DFT (r2SCAN) gives Ni8Al2P in I4/mmm a calculated band gap of 0.0 eV. hybrid DFT (HSE06) predicts that orthorhombic Cu2O7V2 in Fdd2, #43 has a calculated band gap of 3.5 eV. Experimentally, it has a band gap of 2.13 eV (powder, diffuse reflectance).